Fe7Co8Sn (space group Pm-3m) was studied in r²SCAN, where its mean atomic volume equals 11.9 Å³/atom. LiCu3Ti2O6 (space group C2/m) was studied in an optimally tuned hybrid (PBE-based), where its tuned short-range exact-exchange admixture equals 23.9 % and its mean-square spread of the Wannier orbital chosen for optimal tuning equals 1.18 Å². trigonal CuSBr (space group P3̄m1) was studied in r²SCAN+rVV10, where its unscreened intraband plasma energy equals 2.16 eV, its lowest bare plasma energy over all polarisations equals 1.45 eV, its lowest bulk plasmon energy equals 2.14 eV, its optical transparency window width ΔE above the plasmon equals 0.07 eV, its plasmonic quality factor −ε1/ε2 at 633 nm equals 1.9 and its solar absorptivity of the opaque material equals 48 %. Ba2CaB2S6 (space group C2/m) was studied in r²SCAN, where its density-of-states mass of conduction electrons equals 1.1 mₑ, its conduction band effective density of states Nc at 300 K equals 3e+19 per cm³, its energy offset of the second conduction band from the first equals 0.55 eV, its hole effective mass mh* equals 0.90 mₑ, its DOS effective mass m*_DOS (holes) equals 2.7 mₑ and its valence band effective density of states Nv at 300 K equals 1.1e+20 per cm³. Within HSE, tetragonal strontium nickel arsenide (SrNi₂As₂) (space group P4/nmm) is found to have a computed bandgap energy of 0.00 eV. As measured, SrNi2As2 (I4/mmm) has a band gap of 0 eV (a metal, no gap). Within r²SCAN with HSE06 band edges, Fe at the Mg position in tetragonal ordered Mg₀.₂₅Hg₀.₂₅Zn₀.₅S (space group I4̄2m) is found to have an emission linewidth at 300 K for electron capture by the +1 charge state of 0.33 eV. Zr2PdAu (space group Fm-3m) was studied in GGA-PBEsol, where its lowest zone-centre optic mode frequency (negative when imaginary) equals 49.62 1/cm. Within r²SCAN+rVV10, the (130) surface of NdTh2Sb3Te (space group Cc) is found to have an E_surf of 1.06 J/m2. trigonal Ca₂PdZn₆ intermetallic (space group P3̄m1) was studied in r²SCAN, where its absolute value of the nuclear quadrupole coupling constant of palladium equals 5.23 MHz, its highest Pd NQR frequency equals 1.57 MHz, its main component Vzz of the EFG tensor at Zn equals -2.23 ×10²¹ V/m², its EFG asymmetry parameter η at the Zn site equals 0.88, its absolute value of the nuclear quadrupole coupling constant of zinc equals 6.59 MHz and its highest Zn NQR frequency equals 1.78 MHz. Within r²SCAN, tetragonal Ta₂NiRu intermetallic (space group I4/mmm) is found to have an average Bader volume per Ta atom of 14.0 Å^3, an average Bader volume per Ni atom of 13.4 Å^3 and an average Bader volume per Ru atom of 18.2 Å^3. tetragonal barium magnesium zirconium oxide (BaMg₂Zr₂O₇) (space group I4/mmm) was studied in r²SCAN shifted to the HSE06 gap, where its ordinary-ray index of refraction at a wavelength of 589 nm equals 1.99 and its refractive index nc at 589 nm equals 1.96. Within r²SCAN, hexagonal iron cobalt germanide (FeCo₆Ge) (space group P6̄m2) is found to have a local magnetic moment on Fe of 2.93 μB and a local magnetic moment on Ge of -0.05 μB. triclinic cobalt(II) metavanadate(100) surface (terminated by 2 O, with O, 2 V and 2 O beneath, from the bulk band edges) was studied in HSE, where its surface electron affinity χ equals 6.00 eV. cubic Rb₂SeI₆ (space group Fm3̄m) was studied in GGA-PBEsol, where its Δn (ne − no) equals 0.000. Within r²SCAN, rhombohedral zirconium nitride (Zr₃N₂) (space group R3̄m) (ε_[11̄00] = -1.2%, uniaxial) is found to have a density of electronic states g(E) within roughly 0.2 eV on either side of the Fermi level of 0.407 states/eV per atom, an energy relative to the unstrained structure of 1.933 meV atom⁻¹ and a σ (uniaxial, tension positive) of -3.480 GPa. Within r²SCAN, pyrochlore yttrium hafnate (space group Fd3̄m) is found to have a mean atomic volume of 13.0 Å³/atom.